Simulation summary

delafossite CuInO<sub>2</sub> by DFT-HSE06 → average volume per atom 13.7 Å^3/atom [measured: volume = 13.60 Å³/atom (diffraction)]
La5Si3C [P63/mcm] by DFT-r2SCAN → average volume per atom 27.1 Å^3/atom
Pt<sub>7</sub>Ge [Fm-3m, no. 225] by GFN1-xTB (tight binding) → average volume per atom 16.4 Å^3/atom
Na3EuBr6 [R3] by r2SCAN+rVV10 → average volume per atom 30.6 Å^3/atom
Ge<sub>3</sub>AsO<sub>4</sub>F<sub>3</sub> [P1, no. 1] by SevenNet-0 (machine-learned potential) (remark: doubtful: it relaxed to a cell whose proportions differ from the given one's by over 8%) → average volume per atom 19.1 Å^3/atom
Tl<sub>3</sub>Er<sub>2</sub>ScTe<sub>6</sub> [C2/m, no. 12] by r2SCAN+rVV10 → average volume per atom 32.7 Å^3/atom
MgCdTe<sub>2</sub> [R3m, no. 160] by r2SCAN+rVV10 → average volume per atom 34.0 Å^3/atom
Fe<sub>2</sub>NiRh<sub>9</sub> [P4/mmm, no. 123] by DFT-r2SCAN → average volume per atom 13.4 Å^3/atom
ZrTeS4 [C2/m] by r2SCAN+rVV10 → average volume per atom 23.9 Å^3/atom
Zr<sub>6</sub>NiSe<sub>2</sub> [P-62m, no. 189] by DFT-r2SCAN → average volume per atom 19.4 Å^3/atom
AuZnAs [P-43m, no. 215] by MACE-MPA-0 (machine-learned potential) → average volume per atom 20.2 Å^3/atom
YLa<sub>2</sub>O<sub>4</sub>Cl [P4/mmm, no. 123] by DFT-r2SCAN → average volume per atom 18.2 Å^3/atom
CdBe<sub>7</sub>S<sub>5</sub>Se<sub>3</sub> [P3m1, no. 156] by DFT-PBEsol → average volume per atom 16.4 Å^3/atom
KBaP [F-43m, no. 216] by DFT-PBEsol → average volume per atom 35.8 Å^3/atom
MoFeCoPb [F-43m] by r2SCAN+rVV10 → average volume per atom 14.5 Å^3/atom
V3Rh7 [C2/m] by DFT-PBEsol → average volume per atom 13.3 Å^3/atom